HSE06 + SOC run on SnGeO4 [Cmmm], electrons finished: thermopower S with 1e+18 carriers/cm³ at 900 K = -453 μV K⁻¹, thermopower S with 1e+19 carriers/cm³ at 900 K = -260 μV K⁻¹, thermopower S with 1e+20 carriers/cm³ at 900 K = -98 μV K⁻¹
r²SCAN+rVV10 with HSE06 band edges run on In(101) in contact with orthorhombic perovskite-type CaTiO3(001) finished: electron barrier height = 0.0296 eV
hybrid DFT (HSE06) run on non-crystalline O0.6Ga0.4, substitutional fluorine impurity at the oxygen site, arithmetic mean over sites (remark: this method missed its lab check; a learned potential made the glass; only 2 of 6 sites gave a value) finished: ε_vert(0→+1) − E_VBM = 2.14 eV, EC − Et, vertical transition 0 → +1 = 1.68 eV
hybrid DFT (HSE06) run on tetragonal RaAc2Mn2O7 [I4/mmm, No. 139] finished: largest absolute integrated magnetization in any Mn atomic sphere = 3.57 μB
r²SCAN+rVV10 shifted to the HSE06 gap run on Rb2SiSe4 [C2/m] finished: calculated absorption edge offset above Eg = 0.45 eV, direct-transition absorption onset at α = 10 × 10⁴ cm⁻¹ = 3.29 eV, linear absorption coefficient (direct transitions, 589 nm) = 0.00 per μm, ideal solar cell efficiency η (thickness L = 0.5 μm, direct absorption) = 4.4 %
r²SCAN+rVV10 with HSE06 band edges run on AlInP2(112) [zincblende (110)]/CuGaSe2(110) stack, fit 2 finished: barrier height for holes going from the film to the substrate = -0.275 eV, barrier height for electrons going from the substrate to the film = 0.548 eV
hybrid DFT (HSE06) run on rhombohedral CaMnF6 [R-3, No. 148], (01-12) slab, F termination above 2 F, from the bulk band edges finished: surface ionisation energy = 11.08 eV
MACE-MPA-0 (machine-learned potential) run on PtTe2 [P-3m1] (remark: doubtful: it includes the strain energy of another functional's geometry) finished: E_f = -0.43 eV per atom; vs expt.: formation enthalpy = -81 kJ/mol (powder, 298.15 K, calorimetry)
r²SCAN+rVV10 run on Ce(001) in contact with rock salt-type LiF(110) (remark: this method failed a lab check: a work of adhesion's change between two substrates) finished: work of interfacial separation per unit area = 0.690 J m-2, Wad (capped at 2γ_metal) = 0.688 J m-2, angle of contact = 122 degrees
DFT (r2SCAN) run on orthorhombic CaLaFe2O6 [Pmn21, No. 31], (001) slab, 2 O termination above O, from the bulk band edges finished: surface ionisation energy = 5.21 eV
r²SCAN with HSE06 band edges run on Hf2Ga on 6H-SiC(0001) (remark: this method failed its lab check) finished: electron barrier height = 0.74 eV, hole barrier height = 2.17 eV
DFT (r2SCAN) run on rhombohedral AcCu2Al [R-3m, No. 166] finished: N(EF) = 0.58 per eV per atom
r²SCAN+U run on monoclinic CsK2Mn(PO4)2 [C2/m, No. 12] finished: Bader volume averaged over Cs sites = 31.4 Å^3, Bader volume averaged over K sites = 17.7 Å^3, Bader volume averaged over Mn sites = 8.1 Å^3, Bader volume averaged over P sites = 2.8 Å^3, Bader volume averaged over O sites = 15.0 Å^3
DFT (r2SCAN) run on monoclinic LiZn5Ti12O30 [Cm, No. 8], (010) slab finished: E_surf = 0.88 J m-2
DFT (PBEsol) run on orthorhombic ordered Mg0.5Cd0.5Se [Pmmn, No. 59] (remark: doubtful) finished: εs = 26.8
DFT (r2SCAN) run on monoclinic Ho3NSe3 [C2/c, No. 15] finished: mean atomic volume = 23.9 A^3/atom
r²SCAN+rVV10 run on triclinic K2VTe3 [P-1, No. 2] finished: main component Vzz of the EFG tensor at V = 4.68 ×10²¹ V/m², V quadrupolar asymmetry parameter ηQ = 0.67, V quadrupolar coupling constant CQ (absolute value) = 5.89 MHz, frequency of the uppermost V NQR line = 1.20 MHz
r²SCAN+rVV10 run on tetragonal LaYRu [I4mm, No. 107] finished: plasma energy ħω_p = 2.42 eV, root mean square (RMS) electron velocity on the Fermi surface = 3.56 ×10⁵ m/s, interconnect figure of merit ρλ = 32.2 ×10⁻¹⁶ Ω m², minimum plasma frequency = 2.40 eV, largest intraband plasma frequency = 2.44 eV, ρλ product along the best axis = 29.2 ×10⁻¹⁶ Ω m²
Ziman's formula (on r²SCAN's electron-phonon coupling, with PBEsol's spin-orbit correction) run on cubic MgPt7 [Fm-3m, No. 225] finished: phonon-limited TCR at 300 K (r2SCAN, including any SOC correction) = 0.347 % per K
DFT (r2SCAN) run on Y2Ag3Al5 [Ibam] finished: (ρλ)_max (worst transport axis) = 21.4 ×10⁻¹⁶ Ω m²
r²SCAN+D3(BJ) run on triclinic C9H5N [P-1, No. 2], under an applied pressure of 0.5 GPa finished: lowest optical phonon frequency at Γ (imaginary shown as negative) = 28.81 cm⁻¹
r²SCAN + SOC run on defect chalcopyrite HgGa2Te4 [I-4], holes (remark: The undoped crystal's own electrons and holes change the coefficient by 10 μV/K or more up to 10¹⁸ per cm³ at 900 K, and the second set's often at heavier doping and lower temperature too. Those values hang on the gap, and on giving electrons and holes the same relaxation time. r2SCAN usually makes a gap too narrow. HSE06 gives these bands a gap of 1.25 eV) finished: peak τ-scaled power factor σS²/τ at 300 K under the constraint abs(S) ≥ 100 μV K⁻¹ = 4.6 ×10¹⁰ W/(m K² s), peak τ-scaled power factor σS²/τ at 600 K under the constraint abs(S) ≥ 100 μV K⁻¹ = 19 ×10¹⁰ W/(m K² s)
r²SCAN with HSE06 band edges run on orthorhombic ZnGa2O4 (zinc gallium oxide) [Imma, No. 74], oxygen self-interstitial, growth conditions most conducive to defect formation (remark: further charges may be stable) finished: defect formation energy ΔHD,q (q = 0, EF = EV) = 3.65 eV, defect formation energy ΔHD,q (q = -1, EF = EV) = 6.19 eV, defect formation energy ΔHD,q (q = -2, EF = EV) = 8.96 eV
r²SCAN+rVV10 run on rhombohedral UIBrF [R3m, No. 160] finished: calculated direct band gap = 1.03 eV, calculated Eg^SOC = 0.79 eV
DFT (r2SCAN) run on tetragonal NiPdAs [P4/nmm, No. 129] finished: absorption cross section per unit volume of a small sphere in water from 400 to 700 nm = 17 μm²/μm³, absorption cross section per unit volume of a small sphere in water from 700 to 1350 nm = 8.5 μm²/μm³
DFT (r2SCAN) run on monoclinic Y2Mo2C3 [C2/m, No. 12], (100) slab, a half layer of C termination above Y finished: E_surf = 2.34 J m-2
DFT (r2SCAN) run on YbB4 [P4/mbm] finished: net spin moment = 0.00 Bohr magnetons per atom
DFT (r2SCAN) run on tetragonal NH4AgCl3 [P-4m2, No. 115] finished: main component Vzz of the EFG tensor at N = 0.04 ×10²¹ V/m², N quadrupolar asymmetry parameter ηQ = 0.00, N quadrupolar coupling constant CQ (absolute value) = 0.020 MHz, frequency of the uppermost N NQR line = 0.015 MHz, main component Vzz of the EFG tensor at H = 3.04 ×10²¹ V/m², H quadrupolar asymmetry parameter ηQ = 0.00
r²SCAN+rVV10 run on tetragonal ordered BiOBr0.5Cl0.5 [P4mm, No. 99] finished: average electron effective mass = 0.37 m_0
DFT (r2SCAN) run on monoclinic PdTeSe2 [P2/c, No. 13] finished: absorption cross section per unit volume of a small sphere in water from 400 to 700 nm = 21 μm²/μm³, absorption cross section per unit volume of a small sphere in water from 700 to 1350 nm = 4.6 μm²/μm³
DFT (r2SCAN) run on IrCu2Zn [I-4m2] finished: (ρλ)_max (worst transport axis) = 10.0 ×10⁻¹⁶ Ω m²
r²SCAN+rVV10 run on monoclinic C4H14N2O11S2U [C2/c, No. 15] finished: main component Vzz of the EFG tensor at S = -2.41 ×10²¹ V/m², S quadrupolar asymmetry parameter ηQ = 0.63, S quadrupolar coupling constant CQ (absolute value) = 4.04 MHz, frequency of the uppermost S NQR line = 2.15 MHz